r²SCAN gives orthorhombic Ag₂BaSnTe₄ [I222, no. 23] a heat of formation of -0.66 eV/atom. r²SCAN+rVV10 predicts that tetragonal Mn₃GeS₄ [I4/mmm, no. 139] has a heat of formation of -0.85 eV/atom. r²SCAN predicts that cubic RbTlZrCl₆ [F4̄3m, no. 216] has a heat of formation of -2.03 eV/atom. r²SCAN+rVV10 predicts that orthorhombic MgAlSbSe [Pmn2₁, no. 31] has a heat of formation of -0.79 eV/atom. HSE06 gives tetragonal Li₂CaZrF₈ [I4̄, no. 82] a heat of formation of -3.72 eV/atom. r²SCAN predicts that orthorhombic Li₂TiO₃ [Imm2, no. 44] has a heat of formation of -2.85 eV/atom. When Li2TiO3 (C2/c) is measured, the formation enthalpy is -1670 kJ/mol, or -2.885 eV/atom. r²SCAN+rVV10 predicts that orthorhombic YGeSb [Cmcm, no. 63] has a heat of formation of -0.82 eV/atom. r²SCAN+U predicts that monoclinic Mn₂MoO₄ [C2/c, no. 15] has a heat of formation of -2.00 eV/atom. r²SCAN predicts that rock-salt MoH has a heat of formation of 0.06 eV/atom. PBEsol gives InP3 [R-3m] a heat of formation of -0.10 eV/atom. r²SCAN predicts that orthorhombic NiSiSe [Pca2₁, no. 29] has a heat of formation of -0.33 eV/atom. r²SCAN predicts that cubic RuPtAgTi [F4̄3m, no. 216] has a heat of formation of -0.24 eV/atom. r²SCAN+rVV10 gives cubic perovskite CsPbI₃ a heat of formation of -1.14 eV/atom. Experimentally, CsPbI3 (Pnma) has a formation enthalpy of -538.9 kJ/mol (solution calorimetry in DMSO). rev-vdW-DF2 predicts that monoclinic Si₂O₃S [C2, no. 5] has a heat of formation of -2.25 eV/atom. r²SCAN gives trigonal KNaZn₂Sb₂ [P3̄m1, no. 164] a heat of formation of -0.48 eV/atom. r²SCAN gives orthorhombic PbHgCdO₄ [Pmc2₁, no. 26] a heat of formation of -0.88 eV/atom.